Calculated properties

Calculations on Cu with 0.3% In, 80 nm grains and Σ5(310) boundaries with PBE yield an activation energy for diffusion of matrix atoms in the solute-covered GB of 1.08 eV and a segregation energy E_seg of -0.940 eV.

With r2SCAN, we obtain for NiAs-type IrSn (biaxial ε_∥ = -1.6%, (0001) plane) a density of states within about 0.2 eV of the Fermi energy of 0.350 states/eV per atom, a Fermi velocity averaged over the Fermi surface of 8.830 10⁵ m/s, an intraband plasma frequency ω_p (isotropic average) of 6.593 eV, an intraband plasma energy for polarisation parallel to the basal plane of 7.148 eV, an intraband plasma frequency ω_p (E ∥ c) of 5.311 eV and a ⟨ρλ⟩ (orientational average) of 11.08 10⁻¹⁶ Ω m².

Calculations on Li2BeO2 in P-3m1 (gap: HSE06, wavelength: 589, thickness: 500) with r2SCAN+rVV10 with independent particles and HSE06's gap, where absorption reaches 1 per μm yield a photon energy at which the absorption coefficient reaches 1 μm⁻¹ of 7.18 eV.

Calculations on cuprite-type Au2O with PET-OMAD-S+D3(BJ) (machine-learned potential) yield a V/N of 16.7 Å3/atom.

With r2SCAN, we obtain for RbK7ZnSn in P3m1 a crystal density of 1.41 g/cm3, a decomposition energy (negative if stable) of 33 meV/atom, a cohesive energy (E_coh) of 1.21 eV per atom and an electronic DOS g(E_F) of 0.60 per eV per atom.

With r2SCAN, we obtain for Cs3Bi in #225 a net magnetic moment μ of 0.00 μB per atom.

Calculations on Li4Ni3Zn3 in #160 with PBEsol, quasi-harmonic to first order yield an average linear thermal expansion coefficient at room temperature (PBEsol) of 20.2 10⁻⁶/K and a PBEsol Grüneisen parameter γ at room temperature of 1.55.

Calculations on Li2TiN2 in #15 with HSE06 yield a computed minimum direct band gap of 2.57 eV, a crystal density of 3.42 g/cm3 and a decomposition energy (negative if stable) of 17 meV/atom.

Calculations on VTa2C3 in #164 (with the lattice vectors of ZrTa2C3) with r2SCAN yield a density of states within about 0.2 eV of the Fermi energy of 0.483 states/eV per atom.

With MACE-MPA-0 (machine-learned potential), we obtain for B2AsSb in R3m (+0.75% uniaxial strain along [0001]) a V/N of 16.2 Å3/atom.

Calculations on Mo2NP in #187 with PET-MAD-S 1.6 (machine-learned potential) yield a ΔH_f of -0.45 eV per atom.

As measured, KZnF3 (Pm-3m) at ambient pressure has a volume of 13.29 Å³/atom (diffraction). Calculations on perovskite KZnF3 (under an applied pressure of 3 GPa) with PBE+D3(BJ) yield a V/N of 13.3 Å3/atom.

With r2SCAN, we obtain for Mn4Co4N in #123 a crystal density of 7.76 g/cm3, a cohesive energy (E_coh) of 4.22 eV per atom and an electronic DOS g(E_F) of 0.70 per eV per atom.

Calculations on IrCuAl2 in P4/mmm with LDA yield a wavenumber of the lowest-lying optical phonon at the Brillouin zone centre (negative if imaginary) of 121.9 1/cm.

Calculations on NiAs-type TiSb in P63/mmc with r2SCAN yield an electron-phonon resistivity at room temperature along the direction of highest conductivity of 17.76 μΩ cm, a ρ_max/ρ_min over crystal directions of 4.09, a Ziman resistivity ρ_e-ph at T = 77 K (r²SCAN) of 5.31 μΩ cm, a phonon-limited temperature coefficient of resistivity α (r2SCAN, 300 K) of 0.37 % per K, a r2SCAN Drude scattering time τ at room temperature of 16.0 fs and a plasma energy ħω_p (r2SCAN) of 2.92 eV.

With PET-OMAD-S (machine-learned potential), we obtain for CdHgSe2 in R3m an incompressibility of 51 GPa.

Calculations on MoO2(OH) in #1 with r2SCAN, of the electrons alone yield an index of refraction of 2.387 and a birefringence of 0.403.

Calculations on InAlNSb in #156 with PBE yield a cell parameter a of 3.940 Å, a cell parameter along the c axis of 6.609 Å, a crystal density of 5.188 g/cm3, an average nearest-neighbour interatomic distance of 2.175 Å and a smallest interatomic separation of 1.872 Å.

With PBEsol, we obtain for PbNb2CF2 in #164 a ΔH_f of -1.39 eV per atom.

With r2SCAN, we obtain for Mg5Cu3Al in #21 a crystal density of 3.67 g/cm3, a cohesive energy (E_coh) of 2.74 eV per atom and an electronic DOS g(E_F) of 0.34 per eV per atom.

Calculations on CrMoO4 in #12 with PBE yield a net magnetic moment μ of 0.00 μB per atom.

With r2SCANh, we obtain for Na2MgGeO4 in #7 a net magnetic moment μ of 0.00 μB per atom.

With PBEsol, we obtain for WVGe2Si2 in #123 a crystal density of 8.781 g/cm3, an average nearest-neighbour interatomic distance of 2.614 Å, a cell parameter a of 3.212 Å, a cell parameter along the c axis of 7.997 Å and an average V-site bond length (10 nearest neighbors) of 2.631 Å.

Calculations on KIO3 in Pnma with a learned potential, harmonic, on a structure that the potential relaxed and DFT didn't yield a wavenumber of the lowest-lying q = 0 optical phonon computed with an ML potential (negative for an unstable mode) of -29 1/cm, a highest Γ-point phonon frequency without LO-TO splitting (machine-learning potential) of 821 1/cm, a lowest phonon frequency at cell-doubling wavevectors from a machine-learning potential (negative if imaginary) of 20 1/cm, a largest imaginary phonon frequency from a machine-learning potential (given as negative, 0 if none) of -29 1/cm and an upper limit of the phonon spectrum predicted by an ML potential of 844 1/cm.

Calculations on LiURuO6 in #163 with r2SCAN+U yield a crystal density of 7.17 g/cm3.

With MACE-MPA-0 (machine-learned potential), we obtain for sidorenkite (Na3MnCPO7) (-2% uniaxial deformation along [001]) a strain energy of 1.429 meV/atom and an applied uniaxial stress (σ > 0 for tension) of -1.805 GPa.

With r2SCAN+rVV10, we obtain for CsKPdSe2 in #59 a net magnetic moment μ of 0.00 μB per atom.

Calculations on InBPSb in #160 with PET-OMat-S (machine-learned potential) (remark: without LO-TO splitting) yield a top zone-centre optical mode of 663 1/cm.

With PBE, we obtain for AgPN2 in #122 a V/N of 11.3 Å3/atom.

With r2SCAN, we obtain for Sc2NiSi2 in #71 a net magnetic moment μ of 0.10 μB per atom.

With r2SCAN, we obtain for LuAgH2 in P4mm a crystal density of 9.09 g/cm3 and a cohesive energy (E_coh) of 3.23 eV per atom.

Calculations on a 2D slab of TaSnS3Se in #6 (2 layers thick) with optB88-vdW yield a cleavage energy E_cl of 0.37 J/m².